{"formula": "CaIn2O4", "sg": "Pnma", "xc": "r2SCAN meta-GGA", "cell volume per atom [Å^3/atom]": 13}
{"formula": "HZO", "sg": "Pc", "case": "vacant Hf site complexed with W incorporated on the Hf sublattice, atomically ordered alloy", "xc": "PBE0", "remark": "some electrons of W_Hf–v_Hf(-7) may be the host's own; W_Hf–v_Hf(-7) may not be converged; W_Hf–v_Hf can rearrange into a lower defect; some electrons of W_Hf(-3) may be the host's own; v_Hf can rearrange into a lower defect; a level of W_Hf–v_Hf may be missing", "pairing energy (positive if bound) for (W_Hf-Va_Hf) (q = -7) formed from W_Hf (q = -3) + Va_Hf (q = -4) [eV]": -1.04}
{"formula": "bcc tantalum", "observed": "density = 16.67 g/cm³ (bcc, 298 K), cohesive energy = 8.1 eV per atom (bcc)", "xc": "r2SCAN meta-GGA", "volumetric mass density [g/cm³]": 16.65, "cohesive energy [eV per atom]": 7.96, "DOS at the Fermi level [per eV per atom]": 1.226}
{"formula": "CaNi0.5Co1.5Ge2", "sg": "I4/mmm", "case": "random alloy", "xc": "r2SCAN meta-GGA", "average Ni–Ge bond length [Å]": 2.34, "average Co–Ge bond length [Å]": 2.32}
{"formula": "Na2W2O7", "sg": "P-1", "observed": "Na2W2O7 (Cmce): formation enthalpy = -574.8 kcal/mol (298 K)", "xc": "r2SCAN+rVV10", "E_form [eV per atom]": -2.4}
{"formula": "Cr3Sn2Se8", "sg": "C2/m", "case": "at 300 K", "xc": "r2SCAN meta-GGA", "remark": "metallic, and in good metals electrons carry most of the heat; the lattice part leaves out scattering by electrons, so may be too high", "lattice thermal conductivity along the a axis [W/(m K)]": 2.3, "b-axis lattice thermal conductivity [W/(m K)]": 2.8, "c-axis phonon thermal conductivity kph [W/(m K)]": 1.6}
{"formula": "Hf2TiNi4As4", "sg": "Pm", "xc": "r2SCAN meta-GGA", "resistivity × MFP, worst axis [×10⁻¹⁶ Ω m²]": 263}
{"formula": "ZnBeTe2", "sg": "Pna21", "xc": "r2SCAN and r2SCAN+rVV10", "remark": "signs depend on the cell's orientation", "electrooptic constant r33 [pm/V]": 2.24, "electrooptic constant r23 [pm/V]": -1.04, "electrooptic constant r42 [pm/V]": -0.85, "electrooptic constant r51 [pm/V]": -0.83, "electrooptic constant r13 [pm/V]": -0.80}
{"formula": "SrPdAuGa2", "sg": "I-4m2", "xc": "r2SCAN meta-GGA", "average Bader charge of Sr [e]": 1.44, "average Bader charge of Pd [e]": -0.72, "average Bader charge of Au [e]": -1.00, "average Bader charge of Ga [e]": 0.14}
{"formula": "Rh4Cu2B3", "sg": "Amm2", "xc": "r2SCAN meta-GGA", "Rh 4d contribution to N(EF) in states per eV per Rh atom": 0.38, "Cu 3d contribution to N(EF) in states per eV per Cu atom": 0.12, "B 2p contribution to N(EF) in states per eV per B atom": 0.13}
{"formula": "Sr2ZnBiP", "sg": "P21/m", "case": "temperature: 600 K", "xc": "r2SCAN+rVV10", "median group velocity of heat-carrying phonons along the direction of lowest thermal conductivity [km s⁻¹]": 1.2, "median lifetime of heat-carrying phonons along the direction of lowest thermal conductivity [ps]": 8.7}
{"formula": "Ti6SeO5", "sg": "P-62m", "xc": "MACE-MPA-0 (machine-learned potential)", "vt (polycrystal) [km s⁻¹]": 2.831, "Debye temperature ΘD from the average sound velocity [K]": 430.3}
{"formula": "Ca4Pd3Pt", "sg": "P4/mmm", "xc": "r2SCAN meta-GGA", "average Bader charge of Ca [e]": 1.34, "average Bader charge of Pd [e]": -1.25, "average Bader charge of Pt [e]": -1.63}
{"formula": "cesium hexachloromolybdate(IV)", "sg": "Fm-3m", "xc": "r2SCAN+U+rVV10", "effective density of states in the valence band at 300 K [cm^-3]": 2e+20, "energy offset ΔE to the next same-spin valence band [eV]": 0.13, "energy separation between the spin-up and spin-down valence-band maxima [eV]": 0.66}
{"formula": "Ag2ZnSiS4", "sg": "I-4", "observed": "Ag2ZnSiS4 (Pc): optical gap = 3.28 eV (at an unstated temperature, by diffuse reflectance spectroscopy)", "xc": "r2SCAN meta-GGA", "calculated bandgap [eV]": 2.1}
{"formula": "scandium iodate", "sg": "R-3", "xc": "r2SCAN+rVV10 shifted to the HSE06 gap", "ordinary refractive index at 589 nm": 2.11, "refractive index along the c axis at 589 nm": 2.02}